First-principles data

Sr3In3SnGe2H3 (R3) by SCAN+rVV10 (remark: doubtful) => electron band mass 0.24 m0
TaCeSr2O6 (P2_1/c, no. 14) by r²SCAN+U => Vzz(Sr) -5.25 ×10²¹ V/m², Sr quadrupolar asymmetry parameter ηQ 0.22, magnitude of the Sr quadrupole coupling constant 38.7 MHz, Sr NQR frequency ν_NQR (highest line) 6.43 MHz, Vzz(Ta) 4.88 ×10²¹ V/m², Ta quadrupolar asymmetry parameter ηQ 0.72
AlGaZnTe2Se2 (C2, no. 5) by r²SCAN+rVV10 => magnitude of the Ga quadrupole coupling constant 4.38 MHz, Ga NQR frequency ν_NQR (highest line) 2.25 MHz, Vzz(Al) -0.34 ×10²¹ V/m², Al quadrupolar asymmetry parameter ηQ 0.37, magnitude of the Al quadrupole coupling constant 1.20 MHz, Al NQR frequency ν_NQR (highest line) 0.350 MHz
W3VSe8 (P-6m2, no. 187) by r²SCAN+rVV10 => averaged V self-IFC 221 N/m, averaged W self-IFC 366 N/m, averaged Se self-IFC 189 N/m
Al10Sr7 (R-3m, no. 166) by r²SCAN => bare conduction-electron plasma energy Ep 2.03 eV, minimum Drude plasma frequency over polarization directions 1.80 eV, lowest-energy plasmon 11.39 eV, Q_LSP (−ε′/ε″) at 633 nm 0.03, solar absorptance of an opaque sample 44 %, T_lum (film thickness 10 nm) 26 %
Cr2FeSeS3 (Imm2, no. 44) by r²SCAN => electron effective mass along c 2.0 m0, electron effective mass along the a axis 5.7 m0, electron effective mass along the b axis 6.4 m0
Ba2GeP2 (P2_1/c, no. 14) by perturbation theory (r²SCAN) => electronic dielectric constant supplied to AMSET 9.5
ZrZnCu2S4 (I-42m, no. 121) by r²SCAN => αh 1.24, polaronic binding energy of a hole 46 meV, effective LO phonon energy ħω_LO 36 meV
Ni2MnGa (I4/mmm) by r²SCAN + spin-orbit coupling => mL(Ni) with spins along the c direction 0.035 μ_B, orbital moment of Ni for a-axis magnetisation 0.024 μ_B
CuPt-ordered In0.5Al0.5P by r²SCAN => volume 23 Å3/atom
Hf4FeCo3 (I4/mmm) by r²SCAN => μ_0M_s 0.29 T, spin polarisation P(EF) 65 %
Cu2GeSTe2 (Imm2, no. 44), uniaxial [001] strain of -1.5% by r²SCAN => lowest optical phonon frequency at Γ (imaginary shown as negative) 53.60 cm^-1
K6IBr5 (C2/m, no. 12) by r²SCAN+rVV10 shifted to the HSE06 gap => direct optical absorption onset E_onset at 1 μm⁻¹ 5.38 eV, calculated energy difference ΔE (absorption onset minus band gap) 0.04 eV, direct optical absorption onset E_onset at 10 μm⁻¹ 6.32 eV, linear absorption coefficient (direct transitions, 589 nm) 0.00 per μm, theoretical maximum power conversion efficiency of a 0.5 μm thick solar cell from direct absorption 0.0 %
α-Sn (Fd-3m) by r²SCAN+D3 => compression modulus 44 GPa [lab value: bulk modulus 42.5 GPa (semiconducting form)]
tellurium tetrafluoride (P2_12_12_1, no. 19) by HSE06+D3 => heat of formation -2.1 eV/atom [lab value: formation enthalpy -1032.2 kJ/mol (298 K)]
GeNbTe (P4/nmm, no. 129) by r²SCAN+rVV10 => D(EF) 0.48 per eV per atom
La2Cu2Al (C2/c) by r²SCAN => La 5d orbital occupancy per atom 2.3, occupied La 5d band centre relative to EF -2.01 eV, La 4f orbital occupancy per atom 0.2, occupied La 4f band centre relative to EF -1.55 eV, Cu 3d orbital occupancy per atom 9.7, occupied Cu 3d band centre relative to EF -3.33 eV
ordered Mg0.25Zn0.75CO3 (R-3, no. 148) by r²SCAN => square root of the per-axis mean-square displacement (MSD) of Mg at 298 K 0.076 angstrom, square root of the per-axis mean-square displacement (MSD) of Zn at 298 K 0.080 angstrom, square root of the per-axis mean-square displacement (MSD) of C at 298 K 0.070 angstrom, square root of the per-axis mean-square displacement (MSD) of O at 298 K 0.082 angstrom
ordered Cd0.5Zn0.5S (I-42d, no. 122) by r²SCAN shifted to the HSE06 gap => refractive index n (λ → ∞) 2.29, electronic dielectric constant 5.27, n(589 nm) 2.42, long-wavelength refractive-index anisotropy 0.018, birefringence Δn at 589 nm 0.020, direct optical absorption onset E_onset at 1 μm⁻¹ 2.63 eV
ordered BeSn0.5Si0.5As2 (Pc, no. 7) by HSE06 => calculated electronic band gap 1.2 eV
cubic CsSnCl3 (Pm-3m) by PBE0 => calculated electronic band gap 1.9 eV [lab value: band gap 2.83 eV (cubic perovskite, powder, 300 K, UV-visible diffuse reflectance)]
PtSrBaO3 (C2/m, no. 12) by r²SCAN => averaged Ba self-IFC 109 N/m, averaged Sr self-IFC 116 N/m, averaged Pt self-IFC 358 N/m, averaged O self-IFC 144 N/m
Ac2SI2 (R-3m, no. 166) by r²SCAN+rVV10 => N_6d(EF) of Ac in states/(eV·Ac atom) 0.50, N_5f(EF) of Ac in states/(eV·Ac atom) 0.077, N_3p(EF) of S in states/(eV·S atom) 0.023, N_5p(EF) of I in states/(eV·I atom) 0.028
FeAgTlBr4 (I-4, no. 82) by r²SCAN+U+rVV10 => E above hull 122 meV atom⁻¹, mass density 4.97 g/cm³, formation energy E_f calculated with spin–orbit coupling (SOC) -0.622 eV/atom
WAl2O6 (P-31m, no. 162), under 2.5 GPa by B3PW91 => calculated smallest valence-to-conduction band gap at the same k-point 4.606 eV
Cr3TlSe5 (C2/m, no. 12) by r²SCAN => electron effective mass along the b axis 0.59 m0, electron effective mass at 12° from the normal to the bc plane 1.2 m0, electron m* at 12° relative to the c axis 7.3 m0
Ni2SrF6 (P-31m, no. 162) by r²SCAN+U => calculated lowest direct bandgap 5.24 eV
ordered KCuSe0.25S0.75 (Imm2, no. 44) by r²SCAN0 => calculated electronic band gap 2.3 eV
RhNi2Sr (Pmmn, no. 59) by r²SCAN => shortest Ni–Rh distance 2.41 angstrom, shortest Sr–Ni distance 2.95 angstrom
TaPt2S3TeSe2 (Cm) by HISS => calculated electronic band gap 0.0 eV
Sn3SrSe4 (Pm, no. 6), negative charge carriers (e⁻) by r²SCAN + spin-orbit coupling (remark: The undoped crystal's own electrons and holes change the coefficient by 10 μV/K or more up to 10¹⁸ per cm³ at 900 K, and the second set's often at heavier doping and lower temperature too. Those values hang on the gap, and on giving electrons and holes the same relaxation time. r2SCAN usually makes a gap too narrow. HSE06 gives these bands a gap of 0.83 eV) => Seebeck coefficient S at T = 900 K and doping concentration 1e+18 cm⁻³ -333 μV K⁻¹, Seebeck coefficient S at T = 900 K and doping concentration 1e+19 cm⁻³ -417 μV K⁻¹, Seebeck coefficient S at T = 900 K and doping concentration 1e+20 cm⁻³ -234 μV K⁻¹, Seebeck coefficient S at T = 900 K and doping concentration 1e+21 cm⁻³ -99 μV K⁻¹
amorphous aluminum hafnium yttrium oxide (Hf/(Al+Hf+Y) = 0.24, Y/(Al+Hf+Y) = 0.1) by r²SCAN+rVV10 (remark: a learned potential made the glass) => ρ 5.169 g/cm³, E-modulus 137.090 GPa, average cation coordination number 5.179, average bond distance 1.957 angstrom, ΔEf -3.412 eV/atom